{"formula": "CdAs2", "sg": "I4_122", "xc": "r2SCAN+rVV10 and r2SCAN", "directionally averaged high-frequency permittivity": 12.46, "experiment": "electronic permittivity 10 (high-frequency reflectivity)"}
{"formula": "Ag3Zn5", "sg": "Cmmm", "xc": "r²SCAN", "spectral position of the reflectivity minimum [nm]": 580, "R at the reflectance dip [%]": 65}
{"formula": "Pb2TiO4", "sg": "Pnma", "xc": "r²SCAN", "ΔEf [eV atom⁻¹]": -2.07}
{"formula": "Sr2N", "sg": "R-3m", "xc": "r2SCAN+rVV10", "n(N 2p) per atom summed over filled states": 4.8, "nitrogen 2p band centre (filled states only, Fermi level at zero) [eV]": -1.78}
{"formula": "Ta2O3(SO3)2", "sg": "P2_1/c", "xc": "r²SCAN", "modulus of rigidity (G) [GPa]": 38.8, "Young's modulus E [GPa]": 98.9, "negative ratio of transverse to axial strain": 0.27, "ρ_calc [g/cc]": 5.20, "bulk modulus (K) [GPa]": 72.7, "AU": 0.56}
{"formula": "LaPd2Cu3", "sg": "Cmmm", "xc": "r²SCAN", "remark": "metallic, and in good metals electrons carry most of the heat", "Pugh's ductility index (B/G)": 2.47, "vl [km/s]": 4.64, "transverse sound velocity [km/s]": 2.38, "Debye velocity [km/s]": 2.66, "Debye temperature (ΘD) [K]": 311, "minimum lattice contribution to the thermal conductivity [W m-1 K-1]": 0.81}
{"formula": "zinc-blende CdTe", "sg": "F-43m", "xc": "revTPSS", "remark": "without LO-TO splitting", "highest phonon wavenumber at q = 0 (without LO–TO splitting) [cm-1]": 132, "experiment": "highest zone-centre phonon 141 cm⁻¹ (Raman scattering)"}
{"formula": "ThSi2-type USi2", "case": "(100)-oriented surface, 3.8 Å thin film", "xc": "HSEsol", "work function [eV]": 3.29, "experiment": "USi2 (phase not stated): work function 3 eV (thermionic emission)"}
{"formula": "Al8C2S7O", "sg": "Cm", "case": "under biaxial strain of -1.5% in the (010) plane", "xc": "HSE06", "calculated VBM–CBM gap [eV]": 3.14}
{"formula": "LiMgPdSn-type VCoRuSi", "xc": "r2SCAN + spin-orbit coupling", "magnetic polarization J (spin only) [T]": 0.48}
{"formula": "BaSi(PO4)2", "sg": "C2/m", "xc": "r²SCAN", "one-dimensional root-mean-square displacement of barium at 0 K [pm]": 3.8, "one-dimensional root-mean-square displacement of barium at 300 K [pm]": 8.9}
{"formula": "RbK4CuO2S", "sg": "P4/mmm", "xc": "LDA", "min. optical phonon freq. at Γ (imag. as negative) [cm-1]": 55.20}
{"formula": "La2PdGa", "sg": "Amm2", "xc": "r²SCAN", "C44 [GPa]": 5.6, "C55 [GPa]": 16.8, "C66 [GPa]": 13.1}
{"formula": "La4In3", "sg": "R-3", "case": "wavelength: 350, thickness: 10", "xc": "PBEsol", "b*": 3, "CIE 1976 a,b chroma": 3, "fraction of incident solar radiation absorbed by a flat surface [%]": 36, "T_vis (daylight, 10 nm thick film) [%]": 22, "spectral width of the hyperbolic region [eV]": 0.00, "polarization contrast in reflectance at 350 nm [points]": 3}
{"formula": "BaBi2O4", "sg": "R-3m", "xc": "r2SCAN+rVV10", "min. optical phonon freq. at Γ (imag. as negative) [cm-1]": -36.16}
{"formula": "LiSrSnN", "sg": "I4mm", "xc": "r²SCAN", "bare conduction-electron plasma energy Ep [eV]": 4.36, "minimum principal-axis bare plasma energy ħω_p,min [eV]": 1.52, "lowest bulk plasmon energy [eV]": 2.13, "width of the transparency window above the plasmon [eV]": 0.00, "solar absorptance αs (opaque) [%]": 50, "light transmittance τv of a 10 nm layer [%]": 61}
{"formula": "KPb2(CO3)2F", "sg": "P63/mmc", "xc": "r2SCAN+rVV10", "Pugh's ductility index (B/G)": 2.51, "vl [km/s]": 3.92, "transverse sound velocity [km/s]": 2.00, "Debye velocity [km/s]": 2.24, "Debye temperature (ΘD) [K]": 278, "minimum lattice contribution to the thermal conductivity [W m-1 K-1]": 0.77}
{"formula": "MoVC", "sg": "Cmmm", "xc": "r2SCAN-L", "remark": "doubtful: it includes the strain energy of another functional's geometry", "ΔEf [eV atom⁻¹]": -0.27}
{"formula": "MoTiSiGe3", "sg": "C2", "case": "under biaxial strain of -1.5% in the (010) plane", "xc": "PBEsol", "remark": "doubtful", "strain energy [meV per atom]": 7.751}
{"formula": "Ta4Mn", "sg": "I4/m", "xc": "PET-OMat-S (machine-learned potential)", "bulk modulus B0 [GPa]": 198}
{"formula": "K3Au3As2", "sg": "R-3m", "case": "at T = 300 K", "xc": "r2SCAN+rVV10", "grain-interior phonon thermal conductivity parallel to a at 100 nm grain size [W m-1 K-1]": 0.55, "lattice thermal conductivity along the b axis within a single 100 nm grain [W m-1 K-1]": 0.55, "lattice thermal conductivity along the c axis within a single 100 nm grain [W m-1 K-1]": 0.47}
{"formula": "Gd2OsIrP2O2", "sg": "P-4m2", "case": "155Gd Mössbauer spectrum", "xc": "r²SCAN", "Gd Mössbauer isomer shift with respect to a source in SmPd3 [mm/s]": 0.54, "Gd Mössbauer quadrupole coupling constant e²qQ [mm/s]": 4.81, "Vzz at the Gd nucleus [×10²¹ V/m²]": 10.9, "Gd quadrupolar asymmetry parameter ηQ": 0.11}
{"formula": "Na3Ni(CO3)(PO4)", "sg": "P2_1/m", "xc": "r2SCAN+U", "⟨q_Bader⟩(Na) [e]": 0.89, "⟨q_Bader⟩(Ni) [e]": 1.39, "⟨q_Bader⟩(C) [e]": 2.34, "⟨q_Bader⟩(P) [e]": 3.87, "⟨q_Bader⟩(O) [e]": -1.47}
{"formula": "Sr2CoPd3Ga4", "sg": "P-4m2", "xc": "PBEsol", "cell volume per atom [Å^3/atom]": 18.9}